Computed values

NaPO3 in P3_1, no. 144 | HSE06 hybrid DFT | computed band gap: 6.90 eV
CdPtSi in Pnma, no. 62 | r2SCAN, from the optical spectrum | Drude plasma frequency: 6.30 eV
FeCrBaAs2 in I-4m2, no. 119 | GGA-PBE | mass per unit volume: 6.10 g/cm3 | energy relative to the most stable decomposition products: 3 meV/atom | crystal binding energy relative to isolated atoms: 3.92 eV atom⁻¹ | D(EF): 0.80 per eV per atom
rutile MgF2 in P42/mnm, +2% uniaxial strain along [001] | PET-MAD-S 1.6 (machine-learned potential) | volume: 10.9 A^3/atom [experimental value: unstrained MgF2 (P42/mnm): volume 10.88 Å³/atom (diffraction)]
B1 LiCl | GW (G₀W₀@PBE) | computed smallest valence-to-conduction band gap at the same k-point: 9.204 eV [experimental value: band gap 9.4 eV]
NiAgF3 in C2/m, no. 12 | r2SCAN+U | computed band gap: 1.56 eV
CoCs2O3 in Cmcm, no. 63 | r2SCAN+U | maximum on-site magnetic moment: 2.84 μB | Js: 0.00 T | energy change from FM to the most stable non-FM ordering: -295.7 meV per magnetic atom
Cu2BaSb2 in P4/nmm, no. 129 | r2SCAN meta-GGA | flat-surface solar absorptance: 50 % | −ε′/ε″ (555 nm): 0.00 | reflectivity at 555 nm: 39 % | T_vis (daylight, 10 nm thick film): 34 % | polarization contrast in reflectance at 555 nm: 10 points | second-largest principal plasma energy ħω_p as a fraction of the largest: 1
MoSeTe in Pnma, no. 62, 2D sheet, number of layers: 1 | r2SCAN+D3(BJ) | cleaving energy: 0.41 J m-2
rock salt InSe in Fm-3m, no. 225 | anisotropic Eliashberg theory in PBEsol | critical temperature within the anisotropic Migdal–Eliashberg formalism: 8.2 K
RhLaGe in Pnma, no. 62 | r2SCAN meta-GGA | minimum directional plasma frequency: 1.36 eV | maximum directional plasma frequency ωp,max: 1.79 eV | rms Fermi velocity: 2.77 10⁵ m/s | resistivity × mean free path (ρλ): 60.9 10⁻¹⁶ Ω m² | resistivity–mean free path product along the most favorable axis: 50.6 10⁻¹⁶ Ω m² | ρ × λ (worst-case axis): 83.5 10⁻¹⁶ Ω m²
YGa2 in I41/amd | r2SCAN meta-GGA | K0: 84 GPa